Computed values

When GeN2SeSr6 [Pmn21] is calculated with HSE06, the theoretical bandgap is 0.8 eV.
We ran HSE06 on PtS6Se2W3 [P3m1] and found that its theoretical bandgap is 0.0 eV.
We ran HSE06 on LiN2 [P63/mmc] and found that its theoretical bandgap is 0.0 eV.
We ran r²SCAN0 on Ga2InN6Y3 [C2/m] and found that its theoretical bandgap is 2.2 eV.
We ran r²SCAN+U on Fe2O6PbTe [Cmc21] and found that its theoretical bandgap is 2.4 eV.
We ran HSE06 on Li3Al2GaS6 [Cm] and found that its theoretical bandgap is 2.8 eV.
In experiments on unstrained PW (Pnma), the band gap is 0 eV (a metal, no gap). When orthorhombic PW (+4.5% biaxial strain in the (001) plane, other dimensions held) is calculated with SCAN, the theoretical bandgap is 0.0 eV.
When AsCu5Pt6 [Immm] is calculated with r2SCAN, the theoretical bandgap is 0.0 eV.
When MgTiZn6 [P4/mmm] is calculated with r2SCAN, the theoretical bandgap is 0.0 eV.
We ran HSE06 on Ca2Rh2Mg [Immm] and found that its theoretical bandgap is 0.0 eV.
When ordered CdS0.8Se0.2 [R3m] (at 6 GPa) is calculated with HSE06, the theoretical bandgap is 1.9 eV.
In experiments on IrMo3 (Pm-3n), the band gap is 0 eV (a metal, no gap). We ran SCAN on A15 IrMo3 and found that its theoretical bandgap is 0.0 eV.
When Cd2Ga2Sn3 [P-1] (P-1 order with 50% unlike pairs) is calculated with r2SCAN, the theoretical bandgap is 0.0 eV.
When Ac3Be2CrO8 [P-3m1] is calculated with HSE06, the theoretical bandgap is 5.2 eV.
We ran GW (G0W0 from r²SCAN) on delta-AlF6K3 (-2% biaxial strain in the (001) plane) and found that its theoretical bandgap is 10.7 eV.
We ran HSE06 on BaSSe2Ti [P4/mmm] and found that its theoretical bandgap is 0.1 eV.
When GeSe2 (amorphous) is measured, the optical gap is 2.24 eV (298 K, approximate). We ran PBEsol0 on GeSe2 [P41212] and found that its theoretical bandgap is 2.6 eV.
We ran DD-RSH-CAM with spin-orbit coupling on BaO3Zn2 [Immm] and found that its theoretical bandgap is 4.4 eV.
We ran HSE06 on a disordered solid solution of Gd0.5Sc1.5O3 [Ia-3] and found that its theoretical bandgap is 5.7 eV.
When O5Pb3Ti [P21] is calculated with HSE06, the theoretical bandgap is 3.6 eV.
We ran r2SCAN on In5RuY [P4/mmm] and found that its theoretical bandgap is 0.0 eV.
We ran HSE03 on Pb3SSeTe2Zn [Pm] (-2.4% uniaxial strain along [001]) and found that its theoretical bandgap is 1.1 eV.
We ran PBEsol on Ta3GaC [Cmcm] and found that its theoretical bandgap is 0.0 eV.
When K4PdO4 [I4/m] is calculated with r2SCAN, the theoretical bandgap is 0.0 eV.